| Element | First ionization energy (eV) |
|---|---|
| yttrium | 6.22 |
| lanthanum | 5.58 |
| selenium | 9.75 |
| terbium | 5.86 |
| neodymium | 5.53 |
| fluorine | 17.42 |
| thulium | 6.18 |
| praseodymium | 5.47 |
| scandium | 6.56 |
| tungsten | 7.86 |